Calculated properties

Compound & Symmetry & Functional & Energy of Mn²⁺'s emission [eV] \\
\hline
YCuMgS3 & Pnma & a hybrid's calculation of manganese's light (HSE06 ΔSCF on r2SCAN+U's structure, scaled to measurement) & 1.83 \\
Ga2Ca3Si3O12 garnet & - & a hybrid's calculation of manganese's light (HSE06 ΔSCF on r2SCAN+U's structure, scaled to measurement) & 2.175 \\